First-principles data

[r²SCAN with HSE06 band edges] tetragonal Cu2BiLaO2S2 (P4mm), point defect N_{O}, at the defect's most favorable μ limit: ΔE_f(q = 0) with the Fermi energy at the VBM = 3.35 eV, ΔE_f(q = -1) with the Fermi energy at the VBM = 3.38 eV
[hybrid DFT (HSE06)] monoclinic Cu2KH3Se2O10 (C2/m): largest sphere-integrated Cu moment magnitude = 0.79 μ_B
[DFT (r2SCAN)] tetragonal Ti4NbPt5 intermetallic (P4/mmm): Néel temperature T_N = 150 K, mean-field ordering temperature = 373 K, θ_CW = 309 K, total magnon bandwidth W_mag = 689 meV
[DFT (r2SCAN)] VCrPt6 (P-6m2): cell volume per atom = 14.8 Å³/atom
[DFT (r2SCAN)] KInZrF6 (P-31c): cell volume per atom = 18.9 Å³/atom
[DFT (r2SCAN)] orthorhombic copper zinc germanide (Cu8ZnGe2) (Immm): Ge quadrupolar coupling magnitude = 18.1 MHz, highest nuclear quadrupole resonance frequency of germanium = 2.89 MHz
[r²SCAN shifted to the HSE06 gap] trigonal barium ytterbium molybdenum oxide (Ba3Yb2MoO9) (P-3m1): static refractive index n(0) = 2.07, clamped-ion dielectric permittivity ε(∞) = 4.28, real part of the complex refractive index at 589 nm = 2.13, long-wavelength birefringence = 0.005, birefringence at 589 nm = 0.008, V-number = 22
[r²SCAN+rVV10] B3N3I2 (Pc): crystal density = 4.01 g cm⁻³, crystal binding energy relative to isolated atoms = 5.55 eV/atom
[r²SCAN+rVV10] Pm-3m ScAl3(111) on P63/mmc WSe2(0001) (remark: this method failed a lab check: work of separation): work of separation (WoS) = 0.38 J/m^2
[DFT (r2SCAN)] monoclinic Mg2Zn3Ga intermetallic (Cm): hyperbolic window width = 0.00 eV, interband ε_2 averaged over 800–2500 nm = 37
[optB88-vdW] Mg3HgS4 (Cmmm) (remark: doubtful: the gap is so narrow that the bands may be inverted): effective mass of electrons = 0.23 m_e
[a hybrid's calculation of manganese's light (HSE06 ΔSCF on r²SCAN+U's structure, scaled to measurement)] CaCdBe(SeO4)F4 (I-4m2): Mn²⁺ emission energy = 2.59 eV
[evGW0@PBEsol] rhombohedral gallium aluminum nitride (GaAl3N4) (R3m), under an applied pressure of 8 GPa: computed minimum vertical band gap = 5.051 eV [expt.: Al0.75Ga0.25N (alloy, wurtzite, P63mc): band gap = 5.25 eV (film, 300 K, deep-UV photoluminescence)]
[DFT (r2SCAN)] hexagonal nickel palladium arsenide (NiPdAs) (P-62m): electron-phonon interaction constant λ_el-ph = 0.51, percentage of the electron-phonon coupling constant λ from the three lowest branches = 36 %, superconducting critical temperature T_c = 0.84 K, T_c (anisotropic) = 0.94 K, McMillan superconducting critical temperature = 0.99 K, superconducting transition temperature from the Allen–Dynes formula = 1.0 K
[DFT (r2SCAN)] scheelite-type HfSiO4: cell volume per atom = 9.7 Å³/atom [expt.: HfSiO4 (I41/amd): volume = 10.73 Å³/atom (diffraction)]
[the RPA on parting layers (on PBEsol's orbitals, with r²SCAN+D4's spacing and relaxation)] monoclinic BiLaOS2 (C2/m): RPA exfoliation energy = 27.8 meV Å⁻²
[r²SCAN+rVV10 shifted to the HSE06 gap] rhombohedral francium potassium silver phosphide (FrK2Ag3P2) (R-3m): static refractive index n(0) = 2.73, clamped-ion dielectric permittivity ε(∞) = 7.44, real part of the complex refractive index at 589 nm = 3.38, long-wavelength birefringence = 0.125, birefringence at 589 nm = 0.439, lowest photon energy with direct absorption coefficient α_dir ≥ 1 μm⁻¹ = 1.62 eV
[DFT (r2SCAN)] tetragonal NbV2Ru3 intermetallic (P4/mmm): interband ε_2 averaged over 800–2500 nm = 51
[DFT (r2SCAN)] pyrochlore Tc2Sm2O7, T = 300 K: ω at 50% κ_ph accumulation = 54 1/cm, ω at 90% κ_ph accumulation = 184 1/cm
[DFT (r2SCAN)] DyAu2In (Fm-3m): imaginary part of the dielectric constant due to interband transitions at 3 eV = 5.8, imaginary part of the dielectric constant due to interband transitions at 5 eV = 6.6
[r²SCAN shifted to the HSE06 gap + spin-orbit coupling] orthorhombic MgNa2Po2 (Ibam): static refractive index n(0) = 2.54, clamped-ion dielectric permittivity ε(∞) = 6.43, real part of the complex refractive index at 589 nm = 2.83, long-wavelength birefringence = 0.055, birefringence at 589 nm = 0.047, lowest photon energy with direct absorption coefficient α_dir ≥ 1 μm⁻¹ = 1.30 eV
[DFT (PBEsol)] monoclinic Au6Rb4Cs2Sb3As (Pm): median energy of optical transitions = 2.837 eV, mixing enthalpy with respect to R-3m CsRb2Au3Sb2 and R-3m CsRb2Au3As2 = 2.216 meV per atom
[DFT (r2SCAN)] half-Heusler PdScSb: max. EO coefficient r_ij = 2.85 pm/V, max. electro-optic FOM (n³r) = 186 pm/V, highest n³r normalized by the relative permittivity in the field direction = 9.60 pm/V, index of refraction (n) = 4.026
[DFT (PBEsol)] tetragonal Mg2SeTe (P4/mmm): Hill shear modulus = 37.10 GPa, Hill Young's modulus E_H = 91.17 GPa, second-order elastic constant C11 = 105.4 GPa, second-order elastic constant C12 = 33.59 GPa, second-order elastic constant C13 = 28.47 GPa